WRhPt [Imm2], (110) surface plane, d_slab = 8.9 Å by PBEsol+DMFT -> electronic heat capacity coefficient 7.137 mJ/(mol K²)
Sc3Ti3P2As3Sb [Cm], on the lattice of Y3Sc3P2As3Sb by PBEsol+DMFT -> electronic heat capacity coefficient 23.35 mJ/(mol K²)
CaCo2SiSb [I4mm], +2.4% (001) biaxial strain, out-of-plane dimension fixed by PBEsol+DMFT -> electronic heat capacity coefficient 12.725 mJ/(mol K²)
ZrIr2Co [C2/m] by PBEsol+DMFT -> electronic heat capacity coefficient 10.944 mJ/(mol K²)
Ta5Ru [Cmmm], (010) surface plane, d_slab = 6.8 Å by PBEsol+DMFT -> electronic heat capacity coefficient 17.508 mJ/(mol K²)
RuCo2Ni [P-6m2] by PBEsol+DMFT -> electronic heat capacity coefficient 38.756 mJ/(mol K²)
VCo3B2 [P6/mmm] by PBEsol+DMFT -> electronic heat capacity coefficient 19.020 mJ/(mol K²)
ZrNiSi [I4/mmm], (001) surface plane, d_slab = 6.5 Å by PBEsol+DMFT -> electronic heat capacity coefficient 15.834 mJ/(mol K²)
Zr3NiO [Cmcm], biaxially strained by +1% in the (001) plane by PBEsol+DMFT -> electronic heat capacity coefficient 8.945 mJ/(mol K²)
Ca2Rh3As [R-3m] by PBEsol+DMFT -> electronic heat capacity coefficient 8.166 mJ/(mol K²)
Ti4CuTe8 [F-43m] by PBEsol+DMFT -> electronic heat capacity coefficient 26.53 mJ/(mol K²)
Ti3Ru [Fm-3m] by PBEsol+DMFT -> electronic heat capacity coefficient 23.248 mJ/(mol K²)
Co3PdNi2 [P4/mmm] by PBEsol+DMFT -> electronic heat capacity coefficient 158.82 mJ/(mol K²)
PtCo3Ni [R3m], [010] axis strained uniaxially by +1.5% by PBEsol+DMFT -> electronic heat capacity coefficient 73.75 mJ/(mol K²)
manganese aluminum (MnAl) [Pm-3m], [111] axis strained uniaxially by -1.5% by PBEsol+DMFT -> electronic heat capacity coefficient 42.46 mJ/(mol K²)
FeS [P4/nmm], +1% uniaxial strain along [100] by PBEsol+DMFT -> electronic heat capacity coefficient 3.188 mJ/(mol K²) [measured: FeS (P4/nmm): Sommerfeld coefficient 5.1 mJ/(mol K²) (at a low temperature, from the heat capacity, on a single crystal)]
Ta3RhCo4Ir4 [P2/m] by PBEsol+DMFT -> electronic heat capacity coefficient 22.45 mJ/(mol K²)
Ti3Sn [Cmcm], (010) surface, 15.6 Å film by PBEsol+DMFT -> electronic heat capacity coefficient 13.900 mJ/(mol K²)
vanadium digermanide (VGe2) [Fddd] by PBEsol+DMFT -> electronic heat capacity coefficient 7.527 mJ/(mol K²)
MoPtGa [Cmmm], -1% uniaxial strain along [100] by PBEsol+DMFT -> electronic heat capacity coefficient 3.903 mJ/(mol K²)
CaRh2GaSi [I4mm], under 15 GPa by PBEsol+DMFT -> electronic heat capacity coefficient 4.420 mJ/(mol K²)
corundum-type divanadium trioxide (V2O3) [R-3c] by PBEsol+DMFT -> electronic heat capacity coefficient 76.70 mJ/(mol K²)
CV2 [P-3m1], +1% biaxial strain in the (11-20) plane by PBEsol+DMFT -> electronic heat capacity coefficient 3.147 mJ/(mol K²) [measured: unstrained VC0.5 (alloy, orthorhombic, Pbcn): Sommerfeld coefficient 2.27 mJ/(mol K²)]
Hf6VSb2 [P-62m], [1-100]–[0001] shear strain: +3.6% by PBEsol+DMFT -> electronic heat capacity coefficient 19.197 mJ/(mol K²)